With PBEsol, we obtain for KNa3F4 (space group #221) a volumetric mass density of 2.639 g/cc, a mean distance to the closest neighbouring atom of 2.437 Å, a unit-cell parameter a of 4.875 Å, a mean Na–neighbor distance (6 nearest neighbors) of 2.437 Å and a mean K–neighbor distance (6 nearest neighbors) of 2.437 Å. With an independent-particle absorption spectrum (r2SCAN+rVV10, shifted to HSE06's gap), we obtain for Cs2LiIr(CN)6 (space group #225) (gap: HSE06, wavelength: 589, thickness: 500) a calculated absorption onset relative to the band gap of 0.42 eV, a variation of the optical absorption onset with polarisation of 0.00 eV, an optical absorption coefficient α at 589 nm of 0.00 per μm, a photovoltaic efficiency limit for an absorber thickness of 500 nm of 0.0 %, a 589 nm refractive index of 1.73 and a birefringence (λ = 589 nm) of 0.000. With r2SCAN+U, we obtain for Mn2MoO2(BO3) (space group #55) a volumetric mass density of 4.97 g/cc and a formation energy ΔEcp relative to the most competing phases of -26 meV per atom. Calculations on B2 ScRu (space group #221) (+1% biaxial strain in the (001) plane) with r²SCAN yield a mean atomic volume of 16.5 A^3/atom. As measured, unstrained ScRu (Pm-3m) has a volume of 16.43 Å³/atom (diffraction). With r²SCAN, we obtain for hcp Zn a c-axis resistivity scaling figure of merit (ρ0λ) of 7.560 10⁻¹⁶ Ω m². Calculations on Y2Ga3Ge3 (space group #38) with r2SCAN+rVV10 yield a heat of formation of -0.40 eV per atom. With r2SCAN, of the electrons alone, at long wavelengths, we obtain for NaVO3 (space group #11) an index of refraction (n) of 1.769 and a birefringence δ of 0.251. In the lab, NaVO3 (β, metamunirite, Pnma) shows a refractive index of 1.78 (at 589 nm, least principal value). Calculations on BeCN2 (space group #119) with a fit to the RPA's screening (on r2SCAN's bands) yield an inverse screening length of 1.41 Å⁻¹. With r2SCAN+D3(BJ), we obtain for a sheet of BiTeI (space group P63mc) (1 layer) a cleavage energy Ecl of 0.24 J m-2. With PET-OMAD-S (machine-learned potential), we obtain for IrHg2 (space group P4/mmm) an isotropic shear modulus μ (Hill approximation) of 50.32 GPa, a Young's modulus (Voigt–Reuss–Hill average) of 133.4 GPa, a c11 of 220.5 GPa, a c12 of 31.57 GPa, a c13 of 110.0 GPa and a c33 of 228.8 GPa. With PBEsol, we obtain for antifluorite K2Te (+2% biaxial strain in the (001) plane) a bulk modulus B of 13 GPa. Calculations on the (001) surface of B20 CoSi (space group P213) (6.7 Å film) with RPBE yield a WF of 4.43 eV. In the lab, CoSi (P213) shows a work function of 4.87 eV (polycrystal). With GFN1-xTB (tight binding), we obtain for MoSi3C4 (space group #156) a calculated bandgap energy of 0.00 eV. Calculations on SnAsSe3 (space group R3m) with r2SCAN+rVV10 yield a volumetric mass density of 5.86 g/cc, a formation energy ΔEcp relative to the most competing phases of 81 meV per atom, an E_coh of 3.16 eV per atom and an electronic density of states at the Fermi level N(EF) of 0.50 per eV per atom. With r2SCAN with independent particles and vdW-DF-cx's gap, where absorption reaches 1 per μm, we obtain for 2H β-GaSe a threshold energy hν for an absorption coefficient of 1 per micron of 1.51 eV. Calculations on β-Ag2Te (space group P21/c) with HSE06 yield a calculated bandgap energy of 0.00 eV. Experiment gives Ag2Te (P21/c) a band gap of 0.06 eV. With r2SCAN+rVV10, we obtain for RhTe6Cl3 (space group #167) a volumetric mass density of 5.58 g/cc, a formation energy ΔEcp relative to the most competing phases of -20 meV per atom and an E_coh of 2.97 eV per atom. Calculations on In2AlP3 (space group I-4m2) with HSE06@PBE yield a calculated minimum direct band gap of 2.095 eV. Calculations on LaZn2Al2 (space group I4/mmm) with PBEsol yield a phonon-limited resistivity along the most conductive direction at 300 K of 11.55 micro-ohm cm, an electrical resistivity anisotropy ratio (max/min) of 2.18, a phonon-limited electrical resistivity at 77 K from the Ziman formula of 2.20 micro-ohm cm, a phonon-limited TCR at 300 K of 0.37 % per K, a Drude scattering time τ at 300 K of 16.4 fs and a PBEsol plasma energy of 4.61 eV. Calculations on CsAu3Te2 (space group P-3m1) with r²SCAN yield an average electron effective mass of 0.31 mₑ. With PBEsol, we obtain for wurtzite MgTe (space group #186) a c33 of 56.22 GPa, a c44 of 9.85 GPa, an isotropic Poisson ratio (VRH) of 0.360, a vL (polycrystal) of 3.681 km/s, a speed of sound (shear waves, polycrystal) of 1.719 km/s and a Debye characteristic temperature from elastic data of 179.0 K. With r²SCAN, we obtain for K2In2Al3F13 (space group #12) an ε∞ (r2SCAN) of 3.16. Calculations on T2-MgAl2C2 (space group #164) (+0.8% biaxial strain in the (11-20) plane) with PBEsol yield a vL (polycrystal) of 9.253 km/s, a speed of sound (shear waves, polycrystal) of 5.542 km/s and a Debye characteristic temperature from elastic data of 808.1 K. Calculations on rock-salt ZrN (+2.4% biaxial strain in the (001) plane) with PBEsol yield a mean atomic volume of 12.2 A^3/atom. In experiments on unstrained ZrN (Fm-3m), the volume is 11.99 Å³/atom (diffraction). Calculations on Lu2O2IBr (space group P21/m) with HSEsol yield a calculated minimum direct energy gap of 4.35 eV, a calculated band gap with SOC of 4.20 eV, a volumetric mass density of 7.46 g/cc and a formation energy ΔEcp relative to the most competing phases of 6 meV per atom. With LDA, we obtain for AgCuAl2 (space group P2/m) an average DOS within approximately ±0.2 eV of the Fermi level of 0.310 states/eV per atom and a Fermi velocity averaged over the Fermi surface of 8.857 10⁵ m/s. With PBE, we obtain for rock-salt PbSe (-1% uniaxial strain along [001]) an E_strained − E_unstrained of 1.186 meV per atom and a uniaxial stress (tension positive) of -1.234 GPa. Calculations on double perovskite Ba2CoMoO6 with r2SCAN+U yield a volumetric mass density of 6.56 g/cc and a formation energy ΔEcp relative to the most competing phases of -36 meV per atom. Calculations on La4BC5 (space group Cmmm) with r²SCAN yield a mean atomic volume of 17.1 A^3/atom. With GFN1-xTB (tight binding), we obtain for wurtzite GeC (space group P63mc) (+1% biaxial strain in the (0001) plane) a mean atomic volume of 12.6 A^3/atom. Calculations on an ultrathin sheet of InGaSe2 (space group #160) (1 layer) with PET-MAD-S 1.6+D3(BJ) (machine-learned potential) yield a cleavage energy Ecl of 0.30 J m-2. With r2SCAN+U, we obtain for FrMnF3 (space group #194) a maximum local magnetic moment of 4.28 μ_B, a spontaneous magnetization of 0.00 T and an E(lowest non-FM order) − E(FM) of -13 meV per magnetic atom.